First-principles data

Calculations on TlTiS2 (space group R-3m) with r²SCAN yield a mean atomic volume of 21.5 Å3/atom. Calculations on Nb2Re (space group P-3m1) (ISPIN = 1) with r²SCAN yield a mean atomic volume of 16.6 Å3/atom. With r²SCAN, we obtain for Si3Ta2Y3 (space group P6_3/mcm) a mean atomic volume of 20.1 Å3/atom. Calculations on PbS (space group P4/m) with r²SCAN yield a mean atomic volume of 29.3 Å3/atom. When PbS (Fm-3m) is measured, the volume is 25.86 Å³/atom (120 K, diffraction). With PET-OMAD-S (machine-learned potential), we obtain for RbYCdN2 (space group P222) (-1.2% biaxial strain in the (100) plane) a mean atomic volume of 23.4 Å3/atom. Calculations on TiWC (space group P3m1) with GGA-PBEsol yield a mean atomic volume of 12.3 Å3/atom. Calculations on PdSrZn (space group Pnma) with r²SCAN yield a mean atomic volume of 22.2 Å3/atom. With r²SCAN, we obtain for BaCN2 (space group Pnnm) a mean atomic volume of 19.4 Å3/atom.